DFT results

BaThN2 in P63/mmc | r²SCAN | volume: 19.6 A^3/atom
Rb3Ag2CdCl9 in P-3m1 | r2SCAN+rVV10 | volume: 26.4 A^3/atom
Zr3Pd2Si4 in C2/m | r²SCAN | volume: 16.6 A^3/atom
Sc3ZrC2NHF in R3m | r²SCAN | volume: 11.8 A^3/atom
BaMgZnGa2 in F222 | r²SCAN | volume: 23.7 A^3/atom
LaY2Sb in Cmcm | r2SCAN+rVV10 | volume: 31.6 A^3/atom
CaGeO3 in C2/c | r²SCAN | volume: 13.4 A^3/atom; vs expt.: CaGeO3 (Pnma): volume 10.32 Å³/atom (diffraction)
Y3PdAg in P-1 | r²SCAN | volume: 25.4 A^3/atom